Simulation summary

C6H2B2Cl2O4 [P-1], at 2 GPa; vdW-DF2 (remark: doubtful); hole mass (harmonic mean over directions) 1.682 m_e
TlAu2GaS4 [I-4]; HSE06+D3; calculated band gap 0.2 eV
Au4GaSn2Sb [P2/m]; r2SCAN; mean Bader charge (Au) -0.69 e; mean Bader charge (Ga) 0.63 e; mean Bader charge (Sn) 0.80 e; mean Bader charge (Sb) 0.56 e
Rh₂Bi₃ [P6₃/mmc]; r2SCAN; states at Fermi level with spin-orbit coupling 0.49 per eV per atom
YTeBr [Pmmn]; rVV10; volume 35 Å³/atom
ilmenite NiTiO₃ [R3̄], -2% uniaxial strain along [0001]; rigid-ion Morse (force field); volume 10 Å³/atom [experimental value: unstrained NiTiO3 (R-3): volume 10.08 Å³/atom (diffraction)]
Ba₂SnS₃ [P3̄m1]; PBEsol (remark: without LO-TO splitting); highest zone-center phonon 236 cm-1
Ca₄O₂TeSe [Amm2]; LDA; calculated smallest direct gap 1.342 eV
Mg3TeSe2 [Cc], (33-1) surface, ending in Mg2TeSe2 over Mg, from the bulk band edges; HSE06; surface electron affinity 3.2 eV
FeV(P2O7)2 [P1]; r2SCAN+U; hole mass (at 5° from [01−1]) 2.8 m_e; hole mass (at 15° from a) 3.5 m_e
Ruddlesden-Popper Ba₂SnO₄ [I4/mmm], +2% uniaxial strain along [110], other dimensions held; PBEsol; energy relative to the unstrained cell 3.562 meV/atom; uniaxial stress, positive in tension 3.437 GPa
MoP₂ [Cmc2₁], p-type carriers; HSE06+SOC; Seebeck coefficient at 600 K (doping 1e+18 per cm³) 1 μV/K; Seebeck coefficient at 600 K (doping 1e+19 per cm³) 1 μV/K; Seebeck coefficient at 600 K (doping 1e+20 per cm³) 3 μV/K; Seebeck coefficient at 600 K (doping 1e+21 per cm³) 10 μV/K